InAlP (In fraction 0.125)/GaAs heterostructure on GaAs(001); HSE06 + SOC; conduction band discontinuity ΔE_c (positive if higher in the second layer) 0.202 eV; valence band discontinuity ΔE_v (positive if higher in the first layer) -0.847 eV; calculated band gap E_g of the first layer 1.949 eV; calculated band gap E_g of the second layer 1.304 eV
Cu₂BeGeTe₄ [No. 82], hole carriers; r2SCAN + SOC (remark: The undoped crystal's own electrons and holes change the coefficient by 10 μV/K or more up to 10¹⁹ per cm³ at 300 K, up to 10²⁰ at 600 K and up to 10²⁰ at 900 K, and the second set's often at heavier doping and lower temperature too. Those values, of which some even have their sign reversed, hang on the gap, and on giving electrons and holes the same relaxation time. r2SCAN usually makes a gap too narrow. HSE06 gives these bands a gap of 0.52 eV); Seebeck coefficient (1e+18 cm⁻³ doping, 600 K) -22 uV/K; Seebeck coefficient (1e+19 cm⁻³ doping, 600 K) 33 uV/K; Seebeck coefficient (1e+20 cm⁻³ doping, 600 K) 144 uV/K; Seebeck coefficient (1e+21 cm⁻³ doping, 600 K) 65 uV/K
Ag2Al [Cm]; r²SCAN; number of 4d electrons per silver atom in filled states 9.8; mean energy of the filled silver 4d states measured from the Fermi level -5.37 eV; number of 3p electrons per aluminum atom in filled states 2.5; mean energy of the filled aluminum 3p states measured from the Fermi level -3.82 eV
Fe2Te3Se [Pm]; r²SCAN; C11 123 GPa; C12 29.5 GPa; C13 32.5 GPa; C22 66.7 GPa; C23 21.8 GPa; C33 102 GPa
Ba2GaBiO [P21/m]; r2SCAN+rVV10; C46 3.8 GPa
Zr2VNi4As4 [Pm]; r²SCAN; partial DOS of Zr 4d states at E_F per eV and Zr atom 0.36; partial DOS of V 3d states at E_F per eV and V atom 1.03; partial DOS of Ni 3d states at E_F per eV and Ni atom 0.36; partial DOS of As 4s states at E_F per eV and As atom 0.010; partial DOS of As 4p states at E_F per eV and As atom 0.13
Rb₂Li₂HfSe₄ [No. 12]; r2SCAN+rVV10; energy above the ground-state hull 0.0 meV/atom; cohesive energy 4.02 eV atom⁻¹; crystallographic density D_x 5.00 g cm⁻³; spin-orbit-corrected formation energy per atom -1.527 eV atom⁻¹
Fe2Al9Si4O24 [C2/m]; HSE; calculated E_g 0.67 eV
R3m NiS(10-11) on R-3 MnTiO3(01-12); r2SCAN+rVV10; shortest film–substrate distance 1.92 Å
Rh₂MoO₆ [No. 136], conduction-band electrons; HSE06 + SOC; maximum power factor divided by relaxation time at 300 K 5.2 ×10¹⁰ W/(m K² s); maximum power factor divided by relaxation time at 600 K 22 ×10¹⁰ W/(m K² s); maximum power factor divided by relaxation time at 900 K 41 ×10¹⁰ W/(m K² s)
Ag₂CdSiSTe₃ [No. 8]; PET-MAD-S 1.6 (machine-learned potential); mean atomic volume 29.0 Å3/atom
Pd₄InGaAl₄ [No. 12], under uniaxial strain of -3% in the [001] direction; GGA-PBEsol; lowest Γ-point phonon frequency excluding acoustic modes (imaginary reported as negative) 58.19 cm-1
Mg₂HgCdS₄ [No. 121], S-site F (FS); r2SCAN with HSE06 band edges (remark: further charges may be stable); transition level (−/+) above E_v 1.92 eV; transition level (−/+) below E_c 0.67 eV
Ca₂Cu₅Al₅ [No. 47]; r²SCAN; C11 194 GPa; C12 52.2 GPa; C13 61.3 GPa; C22 163 GPa; C23 48.3 GPa; C33 151 GPa
beta-hafnium metal; r²SCAN; formation energy 0.21 eV atom⁻¹
NbPd₂ [No. 71]; r²SCAN; perceptual lightness L* 78; a* value 2; CIE 1976 b* coordinate 0.00; CIELAB chroma 2
HgSe (mercury(II) selenide) [No. 160], lattice fixed to that of CdSe; GGA-PBEsol; isotropic shear modulus μ (Hill approximation) 12.99 GPa; isotropic Young's modulus in the Voigt–Reuss–Hill (VRH) scheme 36.28 GPa; elastic tensor component C11 77.80 GPa; elastic tensor component C12 53.23 GPa; elastic tensor component C13 44.57 GPa; elastic tensor component C33 87.92 GPa [expt.: unstrained HgSe (F-43m): shear modulus 14.8 GPa (isotropic average of measured elastic constants)]
La₄PtBr₅ [No. 2]; r2SCAN+rVV10; net magnetic moment μ 0.00 μB per atom
Sr₄HfN₄ [No. 2]; r²SCAN; C44 33.0 GPa; C55 31.9 GPa; C66 35.9 GPa; C14 8.0 GPa; C15 13.4 GPa; C16 -1.9 GPa
Ni₄Ta₂O₉ [No. 165], at a temperature of 600 K; r2SCAN+U; phonon thermal conductivity (κ_ph) 4.0 W/(m·K); κ_lat without phonon-isotope scattering 4.0 W/(m·K); polycrystalline lattice thermal conductivity (100 nm grain size) 2.9 W/(m·K); lattice thermal diffusivity α_L 1.1 mm²/s; volumetric heat capacity at constant volume 3.63 MJ/(m³ K); heat-capacity-weighted anharmonic phonon linewidth as a percentage of frequency 4.9
C₁₆H₁₆Cl₂GaNO₃ [No. 2]; HSE; calculated direct gap E_g^dir 2.51 eV; calculated band gap with SOC 2.49 eV
Y₆WTe₂ [No. 189]; r2SCAN+rVV10; mean Y Bader volume 19.8 Å^3; mean W Bader volume 48.1 Å^3; mean Te Bader volume 41.2 Å^3
InGaBP₃ [No. 186], biaxially strained by -3% in the (0001) plane; GGA-PBEsol; E_strain 18.16 meV/atom; mean in-plane stress (negative in compression) -5.346 GPa
(110)-oriented Cd₂TeS surface [No. 115]; r2SCAN+rVV10; surface energy γ 0.48 J m-2